silica in Cc
functional: HSE06
computed widest gap in the density of states around E_F: 7.423 eV
computed gap between the highest occupied and lowest unoccupied levels: 7.423 eV
lab value: SiO2 (phase not stated): band gap 9.0 eV (300 K)

magnesium germanium arsenide in I-42d
functional: HSEsol
computed widest gap in the density of states around E_F: 1.419 eV
computed gap between the highest occupied and lowest unoccupied levels: 1.419 eV

ScGaAlN3 in P63mc, neutral Al vacancy, 36-atom cell
functional: DSH
computed widest gap in the density of states around E_F: 1.282 eV
computed gap between the highest occupied and lowest unoccupied levels: 0.647 eV
total spin moment per cell: 3 Bohr magnetons
maximum local spin moment: 0.728 Bohr magnetons

SrO6Br2 in Cc, N substituting for O (site 6 of 6), 1 in 24
functional: DD-RSH-CAM
remark: doubtful
computed widest gap in the density of states around E_F: 5.251 eV

RbCrC2O6 in R-3, neutral C interstitial, 40-atom cell
functional: LDA
computed widest gap in the density of states around E_F: 1.373 eV
computed gap between the highest occupied and lowest unoccupied levels: 1.373 eV

titanium trisulfide in P2_1/m, nickel replacing sulfur (NiS) (site 2 of 3), Ni doping level: 4.17%
functional: HISS
computed widest gap in the density of states around E_F: 1.179 eV
computed gap between the highest occupied and lowest unoccupied levels: 1.179 eV
lab value: undoped TiS3 (P21/m): band gap 1.3 eV

Hg6BeTe7 in R3, neutral vacant tellurium site (VTe) (site 2 of 3), supercell of 28 atoms
functional: B3PW91
computed widest gap in the density of states around E_F: 1.721 eV
computed gap between the highest occupied and lowest unoccupied levels: 1.721 eV

NbLa3O7 in Cmcm, iridium replacing niobium (IrNb), 1 of 4 replaced
functional: PBE0
remark: doubtful
computed widest gap in the density of states around E_F: 2.094 eV
lab value: undoped NbLa3O7 (phase not stated): band gap 3.9 eV (powder)

PbCs2Cl2At2 in I4/mmm, neutral vacant lead site (VPb), supercell of 35 atoms
functional: r2SCAN+rVV10
remark: doubtful: the moment doesn't fit the electron count, so bands are partly filled on this k-mesh
computed widest gap in the density of states around E_F: 3.204 eV
computed gap between the highest occupied and lowest unoccupied levels: 0.000 eV

Pb2Ti4O9F2 in C2/m
functional: DD-r2SCANH
computed widest gap in the density of states around E_F: 4.215 eV
computed gap between the highest occupied and lowest unoccupied levels: 4.215 eV
lab value: optical gap 3.0 eV (at an unstated temperature, by diffuse reflectance spectroscopy)

lithium manganese(III) oxide in Fddd, neutral vacant oxygen site (VO), supercell of 32 atoms
functional: HSE06
computed widest gap in the density of states around E_F: 2.437 eV
computed gap between the highest occupied and lowest unoccupied levels: 2.437 eV
total spin moment per cell: 0.000 Bohr magnetons
maximum local spin moment: 3.927 Bohr magnetons

alpha-PbO2 in Pbcn, Cr substituting for Pb, 1 in 8
functional: HSE06
computed widest gap in the density of states around E_F: 0.487 eV
computed gap between the highest occupied and lowest unoccupied levels: 0.076 eV
lab value: undoped PbO2 (β, P42/mnm): optical gap 1.7 eV

SnHgAg2SSe3 in Cm, gold replacing mercury (AuHg), 1 of 4 replaced
functional: HSE06
computed widest gap in the density of states around E_F: 0.441 eV
computed gap between the highest occupied and lowest unoccupied levels: 0.000 eV

Ge8SSe5Te2 in Pm, gallium replacing germanium (GaGe) (site 6 of 8), 1 of 16 replaced
functional: SCAN
computed widest gap in the density of states around E_F: 0.811 eV
computed gap between the highest occupied and lowest unoccupied levels: 0.000 eV